DFT results

Ag in Fm-3m by AM05 -> mean density of states in a window of roughly ±0.4 eV centred on E_F 0.269 states/eV per atom
Co9 Nb1 Ta2 in P-3m1, #164, biaxial ε_∥ = -1%, (10-10) plane by DFT (PBE) -> mean density of states in a window of roughly ±0.4 eV centred on E_F 1.074 states/eV per atom, total energy per atom referenced to zero strain 3.882 meV atom⁻¹, average in-plane normal stress (+ tensile, − compressive) -5.044 GPa
Mo2 S8 Ta1 W1 in Pmm2, #25, -0.8% axial strain in the [001] direction by GFN1-xTB (tight binding) -> mean density of states in a window of roughly ±0.4 eV centred on E_F 0.307 states/eV per atom, total energy per atom referenced to zero strain 0.570 meV atom⁻¹, σ_uniaxial (tensile > 0) -1.315 GPa
As2 Ni4 Ti1 in P42/mnm, #136, +3% axial strain in the [110] direction by revPBE -> mean density of states in a window of roughly ±0.4 eV centred on E_F 0.825 states/eV per atom
Ge3 Si5 Sn6 in P1, #1, Bi_Sn center (site 5 of 6), 1 of 12 replaced by r2SCAN+rVV10 (remark: doubtful) -> mean density of states in a window of roughly ±0.4 eV centred on E_F 0.144 states/eV per atom
ordered Ni2Ge0.5Si0.5 in Pmn21, #31, +2% strain along the [010] axis, no transverse cell relaxation by DFT (PBEsol) -> mean density of states in a window of roughly ±0.4 eV centred on E_F 0.433 states/eV per atom, total energy per atom referenced to zero strain 2.842 meV atom⁻¹, σ_uniaxial (tensile > 0) 3.876 GPa
C1 Hf2 N2 Zr1 in I4/mmm, #139, neutral V_N center, supercell size: 30 atoms by DFT (PBEsol) -> mean density of states in a window of roughly ±0.4 eV centred on E_F 0.246 states/eV per atom
Ba2 Fe1 Nb1 O6 in P4/mmm, #123, neutral V_O center (next to 1 Fe and 1 Nb), supercell size: 30 atoms by r2SCAN meta-GGA (remark: not the ground state) -> mean density of states in a window of roughly ±0.4 eV centred on E_F 0.165 states/eV per atom, degree of spin polarisation around E_F -50.47 %, total magnetic moment per cell 12.5 μ_B, highest spin magnetic moment among all atomic sites 3.660 μ_B
ordered Ta0.5Nb0.5N in P-6m2, #187, m/n superlattice, m = 1, n = 1 by r2SCAN meta-GGA -> mean density of states in a window of roughly ±0.4 eV centred on E_F 0.070 states/eV per atom
Ag11 Cu1 Sn4 in Amm2, #38 by DFT (PBEsol) -> mean density of states in a window of roughly ±0.4 eV centred on E_F 0.260 states/eV per atom
rock salt ScSe in Fm-3m, #225 by WC -> mean density of states in a window of roughly ±0.4 eV centred on E_F 0.578 states/eV per atom
Ge2 Ni1 Pd1 in P21/c, #14, +3% (001) biaxial strain, out-of-plane dimension fixed by DFT (PBE) -> mean density of states in a window of roughly ±0.4 eV centred on E_F 0.377 states/eV per atom, total energy per atom referenced to zero strain 21.52 meV atom⁻¹, average in-plane normal stress (+ tensile, − compressive) 7.186 GPa
A15 Nb3Sn in Pm-3n by DFT (PBEsol) -> mean density of states in a window of roughly ±0.4 eV centred on E_F 1.075 states/eV per atom
Mo1 Se2 Te2 Ti1 in P3m1, #156, Br_Se center (next to 3 Ti), 1 of 8 replaced by rev-vdW-DF2 -> mean density of states in a window of roughly ±0.4 eV centred on E_F 0.457 states/eV per atom
ZrTa5C6 in P2/m, -3% biaxial strain in the (001) plane, other dimensions held by DFT (PBEsol) -> mean density of states in a window of roughly ±0.4 eV centred on E_F 0.299 states/eV per atom, total energy per atom referenced to zero strain 52.41 meV atom⁻¹, average in-plane normal stress (+ tensile, − compressive) -26.69 GPa
ordered Ta0.25Nb0.75Se2 in P2/m, #10, neutral V_Se center (site 4 of 4), supercell size: 24 atoms by DFT (PBEsol) -> mean density of states in a window of roughly ±0.4 eV centred on E_F 0.639 states/eV per atom
RhS2 in Pa-3 by WC -> mean density of states in a window of roughly ±0.4 eV centred on E_F 0.704 states/eV per atom
rock salt ZrN in Fm-3m, #225 by r2SCAN meta-GGA -> mean density of states in a window of roughly ±0.4 eV centred on E_F 0.322 states/eV per atom, unscreened plasma energy averaged over polarisation directions 8.915 eV, ρ × λ (directional average) 6.664 10⁻¹⁶ Ω m²; vs experimental value: ZrN (Fm-3m): plasma energy 7.66 eV (film, 295 K, Drude-Lorentz fit to published optical spectra)
B1 ZrC by DFT (PBE) -> mean density of states in a window of roughly ±0.4 eV centred on E_F 0.163 states/eV per atom
NiBiSe in P213, on the lattice of PtBiSe by DFT (PBEsol) -> mean density of states in a window of roughly ±0.4 eV centred on E_F 0.573 states/eV per atom
Nb1 S2 Te2 W1 in P3m1, #156, As_Te center (next to 3 W), 1 of 8 replaced by PBE+D3(BJ) (remark: doubtful: the average over energy may be far from the value at the Fermi level itself, and can even change the other way) -> mean density of states in a window of roughly ±0.4 eV centred on E_F 0.594 states/eV per atom
Mg2Pb in Fm-3m by DFT (PBEsol) -> mean density of states in a window of roughly ±0.4 eV centred on E_F 0.123 states/eV per atom, isotropic shear modulus μ (Hill approximation) 22.01 GPa, Hill-averaged Young's modulus 55.52 GPa, C11 63.45 GPa, C12 26.41 GPa, C44 24.70 GPa; vs experimental value: shear modulus 28.4 GPa (Voigt average from measured stiffnesses), Young's modulus 68.2 GPa, C11 71.7 GPa, C12 22.1 GPa, C44 30.9 GPa
N4 Sc1 Ti3 in Pm-3m, #221 by DFT (PBEsol) -> mean density of states in a window of roughly ±0.4 eV centred on E_F 0.361 states/eV per atom, isotropic shear modulus μ (Hill approximation) 195.7 GPa, Hill-averaged Young's modulus 474.7 GPa, highest Gamma-point phonon wavenumber of the calculated cell 643.1 cm^-1, mixing energy relative to TiN and ScN in the Fm-3m structure 22.39 meV atom⁻¹, Poisson's ratio (Voigt–Reuss–Hill average) 0.213
ZrSc3N4 in Pm-3m by MS2 (remark: doubtful) -> mean density of states in a window of roughly ±0.4 eV centred on E_F 0.136 states/eV per atom
Cd2 Pd1 Zn1 in Pmm2, #25 by DFT (PBE) -> mean density of states in a window of roughly ±0.4 eV centred on E_F 0.330 states/eV per atom
GeSi2C2Sn in P3m1, neutral Ge vacancy, 24-atom cell by DFT-LDA -> mean density of states in a window of roughly ±0.4 eV centred on E_F 0.207 states/eV per atom
Cu1 Ir3 in Pm-3m, #221 by DFT (PBEsol) -> mean density of states in a window of roughly ±0.4 eV centred on E_F 1.349 states/eV per atom, isotropic shear modulus μ (Hill approximation) 131.6 GPa, Hill-averaged Young's modulus 347.2 GPa, highest Gamma-point phonon wavenumber of the calculated cell 213.9 cm^-1, mixing energy relative to Ir and Cu in the Fm-3m structure 223.3 meV atom⁻¹, Poisson's ratio (Voigt–Reuss–Hill average) 0.320
beta1-Ni3Si, neutral H_i center, supercell size: 32 atoms by DFT-LDA -> mean density of states in a window of roughly ±0.4 eV centred on E_F 0.483 states/eV per atom
Ti3NbC4 in Pm-3m by DFT (PBEsol) -> mean density of states in a window of roughly ±0.4 eV centred on E_F 0.249 states/eV per atom, isotropic shear modulus μ (Hill approximation) 202.6 GPa, Hill-averaged Young's modulus 490.4 GPa, highest Gamma-point phonon wavenumber of the calculated cell 631.7 cm^-1, mixing energy relative to TiC and NbC in the Fm-3m structure -30.90 meV atom⁻¹, Poisson's ratio (Voigt–Reuss–Hill average) 0.211; vs experimental value: Ti0.75Nb0.25C (alloy, Fm-3m): Young's modulus 497 GPa (nanoindentation)
AlB2-type TiB2 in P6/mmm, #191 by DFT (PBEsol) -> mean density of states in a window of roughly ±0.4 eV centred on E_F 0.129 states/eV per atom, isotropic shear modulus μ (Hill approximation) 270.2 GPa, Hill-averaged Young's modulus 605.5 GPa, C11 676.9 GPa, C12 71.13 GPa, C13 110.5 GPa; vs experimental value: shear modulus 263 GPa (isotropic average), Young's modulus 551 GPa (298 K), C11 690 GPa (hexagonal, single crystal, 298 K), C12 48 GPa (single crystal, dynamic resonance), C13 95.25 GPa (single crystal, 300 K)
ordered SnS1.25Te0.75 in R3m, #160 by rVV10 -> mean density of states in a window of roughly ±0.4 eV centred on E_F 0.248 states/eV per atom
C15 Au2Bi, neutral V_Au center, supercell size: 24 atoms by DFT (PBE) (remark: doubtful) -> mean density of states in a window of roughly ±0.4 eV centred on E_F 0.288 states/eV per atom